compound & symmetry & case & method & result & measured \\
\hline
Sc$_{4}$NiRu$_{3}$ intermetallic & P4/mmm & - & r2SCAN & DOS(E$_{F}$) 0.43 per eV per atom & - \\
rock salt ClNa & - & (110)-plane biaxial strain: +2.4% & PET-OMAD-S (machine-learned potential) & V/N 22.8 Å³/atom & unstrained ClNa (Fm-3m): volume = 22.42 Å³/atom (295 K, diffraction) \\
TiWGe & I4mm & - & HSE06 & enthalpy of formation -0.25 eV/atom & - \\
rubidium cobalt phosphide (RbCo$_{2}$P$_{2}$) & I4/mmm & - & PBEsol+SOC & density of electronic states g(E) within roughly 0.2 eV on either side of the Fermi level 0.462 states/eV per atom & - \\
Au$_{2}$GeHgS$_{2}$Se$_{2}$ & C2 & - & HSE06 & calculated band gap 2.69 eV & - \\
B$_{2}$Ca$_{2}$O$_{7}$Si & P-42$_{1}$m & - & r2SCAN & maximum longitudinal piezoelectric modulus e 0.18 C/m2; maximum longitudinal piezoelectric strain coefficient 1.0 pC/N; largest shear component of the piezoelectric strain tensor 2.0 pC/N; absolute hydrostatic piezoelectric constant d$_{h}$ 0.0 pC/N; effective g$_{33}$ along the optimum direction 13.2 mV m/N; largest squared thickness coupling factor 0.2 % & - \\
NbPt$_{3}$ intermetallic & Pm-3m & - & PET-OMat-S (machine-learned potential) & lowest Γ-point phonon frequency excluding acoustic modes (imaginary reported as negative) 93.78 1/cm & - \\
manganese niobium molybdenum oxide (MnNbMoO$_{6}$) & P4$_{2}$nm & - & r2SCAN+U & V/N 11.6 Å³/atom & - \\